formula; space group; case; functional; remark; result; measured
Sr3Ga3Ge2SbO14; P321; -; PBEsol; -; lowest optical phonon at the zone centre (negative if imaginary) 43.11 cm⁻¹; -
Sr-Ag compound SrAg4; I4/mmm; -; AM05; doubtful: it includes the strain energy of another functional's geometry; energy of formation -0.07 eV/atom; -
ordered Al0.5Ga0.5N; R3m; +0.8% (0001) biaxial strain; PBEsol; -; "lowest optical phonon at the zone centre (negative if imaginary) 113.6 cm⁻¹; mean electronic relative permittivity 5.272; long-wavelength refractive index (mean over directions) 2.296; birefringence (extraordinary less ordinary index) -0.021"; Al0.5Ga0.5N (alloy, P63mc): electronic permittivity 4.4 (film, in the basal plane, infrared ellipsometry)
Ti6Sn2P (titanium tin phosphide); P-62m; -; r2SCAN; -; "density 5.86 g/cm³; energy above competing phases -26 meV/atom; cohesive energy 4.87 eV/atom; states at Fermi level 0.66 per eV per atom"; -
Zr6MnCu; I4/mmm; -; r2SCAN; metallic, and in good metals electrons carry most of the heat; "bulk over shear modulus 2.49; longitudinal sound speed 4.66 km/s; transverse sound speed 2.39 km/s; mean sound speed 2.67 km/s; Debye temperature 291 K; minimum lattice thermal conductivity 0.70 W/(m K)"; -
Pu2Br8F; C2/m; -; r2SCAN+rVV10; -; "nearest neighbours (Pu–F) 2.23 Å; nearest neighbours (Pu–Br) 2.66 Å"; -
PuNbO6 (plutonium niobium oxide); R-3; -; r2SCAN+U; -; "energy above hull 240 meV/atom; density 6.29 g/cm³"; -
LaScAgIn; F-43m; -; r2SCAN; -; "colour CIELAB (L*) 71; colour CIELAB (a*) 3; colour CIELAB (b*) -9; colour CIELAB (C*) 10"; -